Computed values

crystal & symmetry & case & method & remark & V/N [Å³ per atom] & lab value \\
\hline
ordered Mg$_{0.25}$Hg$_{0.75}$S & R3m & (0001)-plane biaxial strain: +2.4% & AM05 & - & 25.7 & - \\
Ra2ZnSeO6 & Fm-3m & - & HSE06 & - & 13.3 & - \\
La$_2$MgAl$_3$ & R$\bar{3}$m & - & r²SCAN & - & 23.5 & - \\
MnTe2 & R-3m & - & r²SCAN+rVV10 & - & 28.9 & MnTe2 (Pa-3): volume 27.89 Å³/atom (diffraction) \\
K$_2$Ti$_2$O$_5$ & C2/m & - & HSE06 & - & 15.7 & - \\
Hf$_2$TiCo$_2$Hg$_2$ & I4/mmm & - & r²SCAN & - & 17.3 & - \\
Sc$_{10}$Ge$_3$Bi$_3$ & P$\bar{6}$2m & - & r²SCAN & - & 22.2 & - \\
Mg$_3$NbIr$_4$ & P4/mmm & - & r²SCAN & - & 15.0 & - \\
alpha-AlO(OH) & - & - & r²SCAN & - & 7.4 & volume 7.38 Å³/atom (diffraction) \\
LaZn$_2$ & Imma & (010)-plane biaxial strain: -0.75% & PET-MAD-S 1.6 (machine-learned potential) & - & 21.8 & unstrained LaZn2 (Imma): volume 23.00 Å³/atom (diffraction) \\
LaAu$_2$CuGa$_2$ & P$\bar{3}$m1 & - & PBEsol & - & 19.2 & - \\
CaGeSe2O8 & R-3m & - & MACE-MPA-0 (machine-learned potential) & - & 14.4 & - \\
AgZn$_3$InS$_5$ & P1 & P = 1 GPa & r²SCAN & - & 21.2 & - \\
Mn$_2$Ga$_2$Si & P$\bar{3}$m1 & - & r²SCAN & doubtful & 14.5 & - \\
ordered Sn$_{0.25}$Si$_{0.25}$Ge$_{0.5}$ & P3m1 & under uniaxial strain of +3% in the [1$\bar{1}$00] direction & PET-OMat-S (machine-learned potential) & - & 26.3 & - \\
ZnRhPuO$_6$ & P$\bar{3}$1c & - & r²SCAN & - & 11.5 & - \\
NaCuC$_2$ & P4/mmm & - & PBEsol & - & 17.0 & - \\
LaMnFeGe2 & I-4m2 & - & PET-OMat-S (machine-learned potential) & - & 18.1 & - \\
Ac6IrO12 & R-3 & - & r²SCAN & - & 17.6 & - \\
In4N2PAs & R3m & - & PBEsol & - & 20.7 & - \\
Ti$_4$Pd$_4$Au$_3$ & I4/mmm & - & EAM (force field) & doubtful: it relaxed to a cell whose proportions differ from the given one's by over 8% & 17.0 & - \\
SrBi$_2$ZrO$_6$ & R3 & - & PBEsol & - & 15.5 & - \\
AcCoNbO$_6$ & C2 & - & r²SCAN+U & - & 13.6 & - \\
Ca₂LaRuO₆ & P1̄, triclinic & - & r²SCAN & - & 13.3 & - \\
C$_{16}$H$_{18}$N$_2$O$_9$ & P1 & - & r²SCAN+rVV10 & - & 8.8 & volume 9.63 Å³/atom (296 K, diffraction) \\
TaCrW$_2$C$_3$ & R3m & P = 6 GPa & PET-MAD-S 1.6 (machine-learned potential) & - & 10.7 & - \\
Y2NiP & Amm2 & - & PBEsol & - & 19.6 & - \\
Ag$_2$TiSnO$_6$ & P$\bar{1}$ & - & r²SCAN+rVV10 & - & 12.3 & - \\
ordered Al$_2$Se$_{1.5}$S$_{1.5}$ & Cm & under uniaxial strain of -0.5% in the [001] direction & PET-OMAD-S+D3(BJ) (machine-learned potential) & - & 19.9 & - \\
Co2Cu4AgPt & Pmm2 & - & MACE-MPA-0 (machine-learned potential) & - & 13.1 & - \\
NiAg$_7$ & Fm$\bar{3}$m & - & MS-B86bl & - & 16.3 & - \\
Ba2Pd6BiTe & C2/m & - & r²SCAN+rVV10 & - & 24.1 & - \\